ErHo2Li3Se6 [No. 12] by r2SCAN shifted to the HSE06 gap (remark: 4f levels left out) => theoretical absorption onset energy minus bandgap 1.18 eV, direct absorption edge (α = 10 μm⁻¹) 3.63 eV, linear absorption coefficient (direct transitions, 589 nm) 0.00 per μm, η_max of an ideal 0.5 μm thick solar cell (direct transitions only) 0.6 %
Co2FeO6Sn [No. 146] by r2SCAN+U => rms vibrational amplitude of cobalt along a single axis at T = 0 K 0.036 Å, rms vibrational amplitude of iron along a single axis at T = 0 K 0.038 Å, rms vibrational amplitude of tin along a single axis at T = 0 K 0.030 Å, rms vibrational amplitude of oxygen along a single axis at T = 0 K 0.051 Å
Bi2NaO6Ta [No. 146], +3% biaxial strain in (10-10), no Poisson relaxation by r²SCAN (remark: without LO-TO splitting) => highest Γ-point phonon frequency 718 cm⁻¹
CrLi2O6Po [No. 146] by r²SCAN => mean atoms-in-molecules (AIM) charge on Li 0.91 e, mean atoms-in-molecules (AIM) charge on Cr 2.24 e, mean atoms-in-molecules (AIM) charge on Po 2.37 e, mean atoms-in-molecules (AIM) charge on O -1.07 e
Pd2ScY [No. 123] by r²SCAN => Drude plasma frequency 6.02 eV, vF,rms 6.77 ×10⁵ m/s, bulk resistivity × electron mean free path 9.45 ×10⁻¹⁶ Ω m², minimum unscreened plasma frequency 5.99 eV, largest intraband plasma frequency 6.09 eV, ρλ along the most favorable axis 9.36 ×10⁻¹⁶ Ω m²
ordered Cd0.25Zn0.75O [No. 156], electron carriers by r2SCAN+SOC (remark: The undoped crystal's own electrons and holes change the coefficient by 10 μV/K or more up to 10¹⁸ per cm³ at 900 K, and the second set's often at heavier doping and lower temperature too. Those values hang on the gap, and on giving electrons and holes the same relaxation time. r2SCAN usually makes a gap too narrow. HSE06 gives these bands a gap of 1.70 eV) => thermopower at 600 K for a doping level of 1e+18 cm⁻³ -346 μV/K, thermopower at 600 K for a doping level of 1e+19 cm⁻³ -170 μV/K, thermopower at 600 K for a doping level of 1e+20 cm⁻³ -59 μV/K
C16H20AuN4NaO4S6 [No. 2] by r2SCAN+rVV10 => elastic tensor component C44 9.4 GPa, elastic tensor component C55 5.1 GPa, elastic tensor component C66 11.0 GPa, elastic tensor component C14 -1.5 GPa, elastic tensor component C15 0.5 GPa, elastic tensor component C16 -1.7 GPa
Ni5P2Y [No. 71] by r²SCAN => Y 4d partial density of states at the Fermi level per eV per Y atom 0.44, Ni 3d partial density of states at the Fermi level per eV per Ni atom 0.82, P 3p partial density of states at the Fermi level per eV per P atom 0.41
P6/mmm YSi2(11-20) on R-3m Ge4As2Te7(0001) by r2SCAN+rVV10 => shortest film–substrate distance 3.11 Å, interfacial dipole shift -0.374 eV
O8P2SiSr [No. 12] by r²SCAN => elastic tensor component C44 66.0 GPa, elastic tensor component C55 58.2 GPa, elastic tensor component C66 82.3 GPa, elastic tensor component C15 -25.2 GPa, elastic tensor component C25 -18.0 GPa, elastic tensor component C35 -13.0 GPa
NiAs-type titanium monoantimonide by r²SCAN => ΔEf -0.57 eV atom⁻¹ [expt.: formation enthalpy -127 kJ/mol (at 298 K, by direct synthesis calorimetry)]
KLa12BiSn2O24 [R3] by r²SCAN => B0 101 GPa